First-principles data

We ran r²SCAN on Ag2As2O7 in C2/c and found that its formation enthalpy is -0.86 eV atom⁻¹.
We ran LDA on the (110) surface of CaAuBi in F-43m (19.4 Å film) and found that its E_vac − E_F is 3.38 eV.
We ran r2SCAN with spin–orbit coupling on electrons in BaGe2S5 in Fd-3m and found that its Seebeck coefficient α for a doping density of 1e+18/cm³ at 300 K is -615 uV/K, its Seebeck coefficient α for a doping density of 1e+19/cm³ at 300 K is -417 uV/K, its Seebeck coefficient α for a doping density of 1e+20/cm³ at 300 K is -220 uV/K and its Seebeck coefficient α for a doping density of 1e+21/cm³ at 300 K is -49 uV/K.
We ran r2SCAN+U+rVV10 on CrH2F2 in C2/m and found that its volume is 11.9 Å³ per atom.
We ran r²SCAN on La2NiGe2 in C2/m and found that its ε_2 at 3 eV excluding the intraband (Drude) term is 14 and its ε_2 at 5 eV excluding the intraband (Drude) term is 8.9.
When LiAg3Ru2O6 in C2/m is calculated with r²SCAN, the absorptance averaged over the solar spectrum in the opaque limit is 71 %, the luminous transmittance of a 10 nm thick film is 48 %, the spectral width of the hyperbolic regime is 0.00 eV and the mean interband ε″ (800–2500 nm) is 5.9.
We ran r²SCAN on Ce2AcNpO8 in Pmmm and found that its computed band-gap energy is 0.88 eV.
We ran r2SCAN+rVV10 on LaZrSb3 in Pbcm and found that its normalized first moment of the occupied Sb 5s projected density of states about E_F is -9.19 eV, its number of 5p electrons per antimony atom in filled states is 3.4 and its normalized first moment of the occupied Sb 5p projected density of states about E_F is -2.51 eV.
We ran r2SCAN+rVV10 on GeSe in F-43m and found that its formation enthalpy is 0.17 eV atom⁻¹. Experimentally, GeSe (Pnma) has a formation enthalpy of -50.3 kJ/mol (298.15 K).
When Fm-3m LiBr(100) on R-3m La2GeI2(0001) is calculated with r2SCAN+rVV10 with HSE06 band edges, the VBM of LiBr relative to La2GeI2 is -1.76 eV and the CBM of LiBr relative to La2GeI2 is 3.74 eV.
We ran r²SCAN on the (11-20) face of Ni3Al2Si3 in R3m (treated as non-magnetic) and found that its E_vac − E_F is 4.82 eV.
We ran HSE06 on LuBi3O6 in R-3 and found that its computed band-gap energy is 3.45 eV.
We ran r²SCAN on U3Si in I4/mcm (+2.4% biaxial strain parallel to (100)) and found that its volume is 19.6 Å³ per atom. Experiment gives unstrained U3Si (I4/mcm) a volume of 19.77 Å³/atom (diffraction).
When BaCu2CdO4 in I-42m is calculated with PBEsol, the bulk modulus B_0 is 121 GPa.
We ran r2SCAN+U on NiAsO2 in R-3m and found that its average partial charge on nickel by Bader partitioning is 1.36 e, its average partial charge on arsenic by Bader partitioning is 0.98 e and its average partial charge on oxygen by Bader partitioning is -1.17 e.
When LiCdF4 in P-1 is calculated with HSE06, the computed band-gap energy is 2.79 eV.
We ran LDA on the (100) face of In5P2As3 in I-4m2 (slab thickness = 4.2 Å) (remark: doubtful: it includes the strain energy of another functional's geometry) and found that its E_surf is 0.57 J m⁻².
We ran r2SCAN with HSE06 band edges on C on the P site (C_P) in Ca5P8 in C2/m (site multiplicity 4, Wyckoff letter i, coordinates 0.45, 0, 0.34) (remark: further charges may be stable) and found that its zero-phonon line energy E_ZPL for capture of an electron by the defect with charge 0 is 1.12 eV, its structural relaxation energy after a defect of charge 0 captures an electron is 0.57 eV, its average phonon energy ⟨ħω⟩ for electron trapping at a defect of charge 0 is 32 meV, its S (Huang–Rhys, lower bound) for e⁻ capture at q = 0 is 17.8, its classical NMP barrier (e⁻ capture, initial charge state 0) is 0.13 eV and its E_em (radiative e⁻ capture, initial charge 0) is 0.55 eV.
We ran r2SCAN+rVV10 on CCl2F2 in Fdd2 and found that its volume is 18.8 Å³ per atom.
We ran r²SCAN on the (0001) face of Ge2SeS in R3m and found that its E_surf is 0.05 J m⁻².
We ran r2SCAN+rVV10 on RbSb in P2_12_12_1 and found that its number of 4p electrons per rubidium atom in filled states is 6.0, its occupied Rb 4p band centre relative to the VBM is -12.15 eV, its number of 5s electrons per antimony atom in filled states is 1.7, its occupied Sb 5s band centre relative to the VBM is -8.67 eV, its number of 5p electrons per antimony atom in filled states is 3.9 and its occupied Sb 5p band centre relative to the VBM is -1.82 eV.
We ran r2SCAN+rVV10 on RbNaPb2As2 in P3m1 and found that its NN Pb–As separation is 2.81 Å, its NN Na–As separation is 2.98 Å and its NN Rb–As separation is 3.33 Å.
We ran PET-OMat-S (machine-learned potential) on SnO2 in P1 and found that its volume is 27.6 Å³ per atom. Measurements on SnO2 (P42/mnm) find a volume of 11.91 Å³/atom (diffraction).
When ZnAl8 in I4/mmm is calculated with r²SCAN, the average partial charge on zinc by Bader partitioning is -0.61 e and the average partial charge on aluminum by Bader partitioning is 0.08 e.